Computed values

Formula; Space group; System; Method; Remark; Result; observed
BaBeSnO4; Cm; -; HSE06 hybrid DFT; -; calculated direct band gap 4.556 eV; -
Ta2Ni0.75Si0.25; I4/mcm, no. 140; disordered solid solution; r2SCAN meta-GGA; -; formation enthalpy -0.36 eV per atom; -
Sr2MnHfSe5; Cmc21, no. 36; -; r²SCAN+rVV10; -; "mean Bader effective charge Q_B of Sr 1.52 e; mean Bader effective charge Q_B of Mn 1.07 e; mean Bader effective charge Q_B of Hf 2.11 e; mean Bader effective charge Q_B of Se -1.25 e"; -
CaNi2RuO6; R3, no. 146; neutral vacancy on the Ni sublattice (site 2 of 2), 40-atom host supercell, chemical potentials taken from the elemental phases; DFT (PBEsol); doubtful: the cell isn't fully relaxed; energy of formation 1.09 eV; -
CoSn2(100) on a Rb2TeCl6(111) substrate; -; -; r²SCAN+rVV10; this method failed a lab check: work of separation; ideal work of separation (W_sep) 0.24 J m⁻²; -
Rb2Sc2US6; C2/m, no. 12; -; r²SCAN+rVV10; -; "⟨V_Bader⟩(Rb) 27.9 Å^3; ⟨V_Bader⟩(Sc) 10.3 Å^3; ⟨V_Bader⟩(U) 19.4 Å^3; ⟨V_Bader⟩(S) 31.9 Å^3"; -
PrOBr; P4/nmm; Br on O's site; r²SCAN+rVV10 with HSE06 band edges; further charges may be stable; "ZPL (h⁺ capture at q = 0) 4.80 eV; Franck–Condon relaxation energy on hole trapping by the 0 charge state 0.88 eV; ⟨ħω⟩ (h⁺ capture, initial q = 0) 25 meV; lower limit of the Huang-Rhys parameter for hole capture at q = 0 35.2; classical activation barrier to radiationless hole capture at a centre of charge 0 4.34 eV; peak emission energy E_em for hole capture at charge 0 (if radiative) 3.91 eV"; -
(01-111)-oriented LiNbO2 surface; R3m, no. 160; O termination above Nb, from the bulk band edges; r2SCAN meta-GGA; -; valence band maximum below the vacuum level 3.27 eV; -
MgPb2As2; C2/m, no. 12; -; HSE12s; -; average volume per atom 26.8 Å³ per atom; -
NbPd2; Immm; dilute Sn solute; r2SCAN meta-GGA; "it replaces Pd; with a chemical potential of -0.63 eV for the replaced atom"; enthalpy of solution from the pure element -0.30 eV; -
NiIr3O6; P2/m; -; r2SCAN meta-GGA; -; "total DOS at the Fermi energy calculated with SOC 0.35 per eV per atom; cohesive energy E_c including the spin-orbit interaction 4.90 eV per atom"; -
Cu2SbSe3; C2/m, no. 12; -; r²SCAN+rVV10; -; "interband imaginary permittivity ε″ at 3 eV 14; interband imaginary permittivity ε″ at 5 eV 7.7"; -
La3YSb2; Ibam, no. 72; -; r²SCAN+rVV10; -; "plasma energy 1.99 eV; RMS Fermi velocity 2.96 ×10⁵ m/s; figure of merit ρ_0λ 41.0 ×10⁻¹⁶ Ω m²; plasma frequency along the direction where it is lowest 1.11 eV; ω_p,max 2.57 eV; electrical resistivity times electron mean free path (ρ·λ) for transport along the best axis 26.6 ×10⁻¹⁶ Ω m²"; -
NiPaIrO6; P42nm; -; r²SCAN+U shifted to the HSE06 gap; -; "calculated absorption onset relative to the band gap 0.01 eV; energy at which direct absorption first reaches 10 per micrometre 2.11 eV; α at 589 nm (direct transitions only) 9.9 per μm; maximum theoretical PV efficiency for a 0.5-micrometer-thick absorber (direct absorption only) 27.9 %"; -
AlBS3; Cc; -; r2SCAN meta-GGA; -; average volume per atom 18.3 Å³ per atom; -
LiLa3GeS7; P63, no. 173; -; r2SCAN meta-GGA; -; "V_zz(Li) 0.00 ×10²¹ V/m²; V_zz(La) -8.68 ×10²¹ V/m²; asymmetry parameter η of the La EFG tensor 0.98; magnitude of the La quadrupole coupling constant 43.3 MHz; highest La NQR frequency 8.30 MHz; V_zz(Ge) -2.42 ×10²¹ V/m²"; -
zinc-blende CdSe; -; +1.6% (110) biaxial strain; bond-order (force field); -; average volume per atom 28.1 Å³ per atom; unstrained CdSe (P63mc): volume = 28.05 Å³/atom (diffraction)
(0001)-oriented HfMn2 surface; P63/mmc, no. 194; half a layer of Mn termination above Hf; r2SCAN meta-GGA; -; outward displacement of the outermost Mn atoms relative to the slab centre -0.07 angstrom; -
Ca2Rh4Ga3Ge; P-4m2, no. 115; -; r2SCAN meta-GGA; -; "stiffness coefficient c11 166 GPa; stiffness coefficient c12 85.7 GPa; stiffness coefficient c13 98.4 GPa; stiffness coefficient c33 154 GPa; stiffness coefficient c44 27.6 GPa; stiffness coefficient c66 32.0 GPa"; -
Zn2HfF8; C2/m; -; r2SCAN meta-GGA; -; bulk modulus K 74 GPa; -
BiS2; C2/m, no. 12; Te-on-Bi substitution (site 1 of 2), site fraction 1/12; HSE06+D3(BJ); -; "calculated largest gap near E_F 1.237 eV; calculated electronic gap between occupied and empty levels 0.000 eV"; undoped BiS2 (C2/m): optical gap = 1.1 eV (at an unstated temperature, by UV-Vis-NIR spectroscopy)
F-43m BeTe(110) on P-4m2 InGaP2(100) [zincblende (110)], fit 2; -; -; r²SCAN+rVV10 with dielectric-dependent hybrid r²SCAN band edges; not checked against measurements; "valence band step from InGaP2 to BeTe 0.01 eV; conduction band step from InGaP2 to BeTe 0.84 eV"; -
AlSeF; C2/m, no. 12; -; rVV10; -; min. optical phonon freq. at Γ (imag. as negative) 33.36 cm-1; -
Cu2SnTe3; Cm; Re substituting for Sn, 1 in 5; vdW-DF2; -; mean density of states in a window of roughly ±0.4 eV centred on E_F 0.263 states/eV per atom; -